DFT results

HLaSi in Cmcm, orthorhombic; DFT (PBEsol); phonon-limited resistivity along the most conductive direction at room temperature: 14.57 micro-ohm cm; resistivity anisotropy ρ_max/ρ_min: 2.51; phonon-limited electrical resistivity at 77 K from the Ziman formula: 2.63 micro-ohm cm; phonon-limited TCR at room temperature: 0.43 % per K; τ_Drude(300 K): 24.8 fs; plasma frequency (PBEsol): 2.96 eV
BeLi₃O₅P in P2₁, monoclinic; DFT (r2SCAN); mean atomic volume: 9.0 Å^3/atom
3C-Ag; PBE+D3(BJ); mean atomic volume: 16.9 Å^3/atom; vs lab value: volume 16.87 Å³/atom (diffraction)
Br₄S₃Se₅ in Cm, monoclinic; r2SCAN+D4; volumetric mass density: 3.43 g/cm³; energy above the lowest-energy combination of other phases: 75 meV atom⁻¹
La₃NSc in Pm-3m, cubic; RPBE; density of electronic states g(E) within roughly 0.2 eV on either side of the Fermi level: 1.186 states/eV per atom
Ra7BaPt in I4mm; r2SCAN with the coupling to phonons; r2SCAN Sommerfeld coefficient: 15.83 mJ/(mol K²)
CaO₆SrTi₂ in Pmn2₁, orthorhombic; r2SCAN+rVV10; volumetric mass density: 4.62 g/cm³; energy above the lowest-energy combination of other phases: 14 meV atom⁻¹; cohesive energy of the solid: 6.61 eV atom⁻¹
AuAg2Sb in P3m1; DFT (r2SCAN); volumetric mass density: 11.12 g/cm³; ⟨dNN⟩: 2.914 Å; unit-cell parameter a: 3.110 Å; unit-cell parameter c: 9.528 Å; avg. NN distance at the Sb site (12 neighbors): 3.113 Å
Br₃Mo in Pm-3m, cubic; r2SCAN+U; volumetric mass density: 3.89 g/cm³; energy above the lowest-energy combination of other phases: 359 meV atom⁻¹; vs lab value: Br3Mo (phase not stated): density 4.89 g/cm³
NaHg2TaF8 in P2/m; hybrid DFT (HSE06); net magnetization: 0.00 μ_B/atom
Au₂IrTi₂ in I4/mmm, tetragonal, no spin; r2SCAN+rVV10; mean atomic volume: 16.0 Å^3/atom
Cl₃MgSTi in Pc, monoclinic; r2SCAN+U+rVV10; net magnetization: 0.00 μ_B/atom